DFT results

RbMgBiCl6 (space group P312) was studied in HSE, where its calculated smallest direct gap equals 5.117 eV and its median energy of the optical transitions equals 10.04 eV.

inverse perovskite Sr3GeO (space group Pnma, orthorhombic) (P = 2 GPa) was studied in MN12-SX, where its calculated smallest direct gap equals 0.732 eV and its median energy of the optical transitions equals 2.824 eV.

NaPdO6I (space group P312) was studied in WC, where its calculated smallest direct gap equals 1.679 eV.

Within GGA-PBEsol, Li4SrSb2 (space group R-3m, rhombohedral) ([1-100], [0001] shear strain component = +4.5%) is found to have a calculated smallest direct gap of 1.442 eV.

Within r2SCANh, Ca8Sn3GeP8 (space group P1) is found to have a calculated smallest direct gap of 1.423 eV.

CsInBr2 (space group R-3m, rhombohedral) ((0001) in-plane biaxial strain of +2.25%, no out-of-plane cell relaxation) was studied in rev-vdW-DF2, where its calculated smallest direct gap equals 2.827 eV.

Within r2SCAN+rVV10, a 2D slab of Cu2CrS4 (space group P-42m, tetragonal) (1 ML) is found to have a calculated smallest direct gap of 0.862 eV.

MgS2 (space group Pa-3, cubic) ((001) in-plane biaxial strain of +1%) was studied in HSE, where its calculated smallest direct gap equals 3.766 eV.

Within WC, ordered Al0.25Sc0.25In0.5N (space group R-3m, rhombohedral) is found to have a calculated smallest direct gap of 1.663 eV.

Within LDA, CdSnZn2Te4 (space group I-4, tetragonal) is found to have a calculated smallest direct gap of 1.164 eV.

InSiS3 (space group P-31m, trigonal) (+3% [1-100] uniaxial strain) was studied in SCAN, where its calculated smallest direct gap equals 2.277 eV.

Within DD-r2SCANH, Sr2YAuO6 (space group Fm-3m, cubic) is found to have a calculated smallest direct gap of 4.090 eV.

C4H3BrN2 (space group P21/c, monoclinic) (P = 2 GPa) was studied in HSE06+D3(BJ), where its calculated smallest direct gap equals 4.412 eV.

La2AsN (space group P4/mmm) was studied in r²SCAN (remark: doubtful: the gap is so narrow that the bands may be crossed or inverted), where its calculated smallest direct gap equals 0.021 eV.

The (110) surface plane of BaZrWN4 (space group P21/m, monoclinic) (8.0 Å slab) was studied in HSE12s (remark: doubtful: the cells may differ in a second way, such as a distortion that only some of them made, so their differences needn't come from the stated change), where its calculated smallest direct gap equals 2.868 eV.

Pb2HfO4 (space group P42/mbc, tetragonal) was studied in r2SCANh, where its calculated smallest direct gap equals 3.410 eV.

ordered In0.4Ga0.4Al0.2P (space group R3m, rhombohedral) was studied in GW (G0W0 from HSE06), where its calculated smallest direct gap equals 2.074 eV.

Within DD-RSH-CAM, magnesium sulfide (MgS) (space group P42/mnm, tetragonal) is found to have a calculated smallest direct gap of 5.427 eV.

Within r2SCAN+rVV10, ordered CdBeS1.5Se0.5 (space group R3m, rhombohedral) (-1.5% [1-100] uniaxial strain) is found to have a calculated smallest direct gap of 1.967 eV.

Cd4Hg2Se2TeS3 (space group C2, monoclinic) (P = 4 GPa) was studied in HSE, where its calculated smallest direct gap equals 1.220 eV.

Within GGA-PBEsol, Y2Sc2AlN5 (space group R3m, rhombohedral) (-2% [1-100] uniaxial strain) (remark: doubtful: the gap is so narrow that the bands may be crossed or inverted) is found to have a calculated smallest direct gap of 0.813 eV.

Within TASK, LuBiO3 (space group R-3, rhombohedral) (P = 2 GPa) is found to have a calculated smallest direct gap of 3.776 eV.

In the lab, BiSeBr (Pnma) shows a smallest direct gap of 1.54 eV (film, room-temperature photoluminescence peak). Within LDA, bismuth selenobromide (BiSeBr) (space group R3m, rhombohedral) is found to have a calculated smallest direct gap of 1.166 eV.

LuSe2 (space group C2/m, monoclinic) was studied in r²SCAN, where its calculated smallest direct gap equals 1.805 eV.

The (010) surface plane of monoclinic fergusonite lutetium niobate (5.4 Å slab) was studied in HISS+SOC, where its calculated smallest direct gap equals 6.468 eV.

Within HSE, FrKI2 (space group R-3m, rhombohedral) ((0001) in-plane biaxial strain of -1.5%) is found to have a calculated smallest direct gap of 4.586 eV.

AuAlSe2 (space group I-42d, tetragonal) was studied in HSE, where its calculated smallest direct gap equals 1.170 eV and its hole mass (harmonic mean over directions) equals 0.348 m_e.

In the lab, Al2O3 (hR10, R-3c) shows a band gap of 8.7 eV (ceramic, >99% purity). θ-alumina (space group C2/m, monoclinic) was studied in LDA, where its calculated smallest direct gap equals 5.076 eV.

SnMg3O4 (space group R-3m, rhombohedral) was studied in PBEsol+U, where its calculated smallest direct gap equals 1.069 eV.

SrPbSSe (space group R3m, rhombohedral) was studied in HSE, where its calculated smallest direct gap equals 2.303 eV and its hole mass (harmonic mean over directions) equals 0.381 m_e.

SrZn2O3 (space group Immm, orthorhombic) was studied in DD-RSH-CAM, where its calculated smallest direct gap equals 4.901 eV.

Within TASK, Mg2SiS4 (space group P-3m1, trigonal) is found to have a calculated smallest direct gap of 4.035 eV.